Calculated properties

SrBi3 intermetallic [Immm]; r²SCAN+rVV10; hull distance: 76 meV atom⁻¹; E_coh: 2.86 eV/atom; N(EF): 0.49 per eV per atom; γ_bare: 4.64 mJ/(mol K²); density: 9.19 g/cm^3; heat of formation with spin-orbit effects included: -0.474 eV/atom [experimental value: SrBi3 (Pm-3m): Sommerfeld coefficient 10.24 mJ/(mol K²) (from the heat capacity, on a single crystal)]
CaAu4ZnIn2 intermetallic [R-3m]; r2SCAN; hull distance: 74 meV atom⁻¹; E_coh: 3.17 eV/atom; N(EF): 0.30 per eV per atom; γ_bare: 5.60 mJ/(mol K²); density: 11.38 g/cm^3; heat of formation with spin-orbit effects included: -0.415 eV/atom
MgIn3Sn2 intermetallic [Cmmm]; r2SCAN; hull distance: 97 meV atom⁻¹; E_coh: 2.54 eV/atom; N(EF): 0.43 per eV per atom; γ_bare: 6.06 mJ/(mol K²); density: 6.57 g/cm^3; heat of formation with spin-orbit effects included: 0.033 eV/atom
Sc2NiCu intermetallic [P4/mmm]; r2SCAN; hull distance: 3 meV atom⁻¹; E_coh: 4.52 eV/atom; N(EF): 0.73 per eV per atom; γ_bare: 6.84 mJ/(mol K²); density: 5.42 g/cm^3
Ti3IrC [Imma]; r2SCAN; hull distance: 45 meV atom⁻¹; E_coh: 6.60 eV/atom; N(EF): 0.63 per eV per atom; γ_bare: 7.50 mJ/(mol K²); density: 8.21 g/cm^3; heat of formation with spin-orbit effects included: -0.842 eV/atom
BaAg5Al7 intermetallic [Imm2]; r2SCAN; hull distance: 28 meV atom⁻¹; E_coh: 3.32 eV/atom; N(EF): 0.24 per eV per atom; γ_bare: 7.5 mJ/(mol K²); density: 5.92 g/cm^3
Y3Pd2Ga7 intermetallic [Cmmm]; r2SCAN; hull distance: 48 meV atom⁻¹; E_coh: 4.11 eV/atom; N(EF): 0.40 per eV per atom; γ_bare: 11.3 mJ/(mol K²); density: 6.92 g/cm^3
NiIr2Te4 [Fd-3m]; r2SCAN; hull distance: 2 meV atom⁻¹; E_coh: 4.29 eV/atom; N(EF): 0.24 per eV per atom; γ_bare: 4.06 mJ/(mol K²); density: 9.83 g/cm^3; heat of formation with spin-orbit effects included: -0.280 eV/atom
ScNbCoRu intermetallic [F-43m]; r2SCAN; hull distance: 42 meV atom⁻¹; E_coh: 5.74 eV/atom; N(EF): 0.38 per eV per atom; γ_bare: 3.56 mJ/(mol K²); density: 7.96 g/cm^3
BaPt4In6 [P-6m2]; r2SCAN; hull distance: 0.0 meV atom⁻¹; E_coh: 4.26 eV/atom; N(EF): 0.34 per eV per atom; γ_bare: 8.9 mJ/(mol K²); density: 11.27 g/cm^3; heat of formation with spin-orbit effects included: -0.680 eV/atom
Mg2ZnGa8 intermetallic [P4/mmm]; r2SCAN; hull distance: 91 meV atom⁻¹; E_coh: 2.51 eV/atom; N(EF): 0.32 per eV per atom; γ_bare: 8.4 mJ/(mol K²); density: 5.66 g/cm^3
copper platinum sulfide (Cu2PtS4) [Imma]; r2SCAN; hull distance: 43 meV atom⁻¹; E_coh: 3.93 eV/atom; N(EF): 0.39 per eV per atom; γ_bare: 6.51 mJ/(mol K²); density: 6.23 g/cm^3; heat of formation with spin-orbit effects included: -0.319 eV/atom
hafnium manganese germanide (Hf4Mn7Ge6) [Im-3m]; r2SCAN; hull distance: 96 meV atom⁻¹; E_coh: 4.60 eV/atom; N(EF): 0.50 per eV per atom; γ_bare: 20.1 mJ/(mol K²); density: 9.67 g/cm^3; heat of formation with spin-orbit effects included: -0.404 eV/atom
barium yttrium plutonium oxide (Ba4YPu3O12) [Im-3m]; r2SCAN; hull distance: 37 meV atom⁻¹; E_coh: 6.12 eV/atom; N(EF): 0.76 per eV per atom; γ_bare: 36.0 mJ/(mol K²); density: 7.78 g/cm^3; heat of formation with spin-orbit effects included: -3.355 eV/atom
V2FePt intermetallic [P4/mmm]; r2SCAN; hull distance: 185 meV atom⁻¹; E_coh: 5.17 eV/atom; N(EF): 0.70 per eV per atom; γ_bare: 6.64 mJ/(mol K²); density: 11.27 g/cm^3; heat of formation with spin-orbit effects included: -0.241 eV/atom
cerium rhenium hydride (CeReH9) [P63/mmc]; r2SCAN; hull distance: 0.0 meV atom⁻¹; E_coh: 3.21 eV/atom; N(EF): 0.20 per eV per atom; γ_bare: 5.3 mJ/(mol K²); density: 5.95 g/cm^3; heat of formation with spin-orbit effects included: -0.242 eV/atom